Simulation summary

formula	symmetry	method	remark	energy of formation [eV per atom]	expt.
NiBiSb (nickel bismuth antimonide)	No. 31	r2SCAN	-	-0.09	-
Ni-Au compound Ni7Au2	No. 162	GAM	-	0.16	-
NaBiW2O8 (sodium bismuth tungsten oxide)	No. 82	r2SCAN	-	-2.16	-
Ba3Au3In	C2/m	r2SCAN	-	-0.73	-
AgZr4Se8 (silver zirconium selenide)	No. 166	r2SCAN+rVV10	-	-1.38	-
Ta3Rh5	Cmmm	r2SCAN	-	-0.57	-
Ra2BiFeS5 (radium bismuth iron sulfide)	No. 62	r2SCAN+rVV10	-	-1.40	-
AlGaGe2Sr2Zn4	No. 38	PBEsol	doubtful: it relaxed to a cell whose proportions differ from the given one's by over 8%	-0.38	-
PrOBr	P4/nmm	r2SCAN+rVV10	-	-3.19	-
ordered InP0.75As0.25	No. 166	PBEsol	-	-0.04	-
CmAtO5	No. 15	r2SCAN	-	-1.33	-
β-Ag8Se6Sn	-	vdW-DF2	it relaxed far from the starting structure	-0.17	formation enthalpy = -320.4 kJ/mol (EMF with Ag4RbI5 solid electrolyte)
B3InP2Sb2	No. 5	SG4	-	0.22	-
BiGa5Ge2	No. 1	r2SCAN	-	0.10	-
La-Mg-Ir-Pt compound La3Mg3IrPt2	No. 189	r2SCAN	-	-0.85	-
AuGaGe (gold gallium germanide)	No. 186	r2SCAN	-	-0.05	-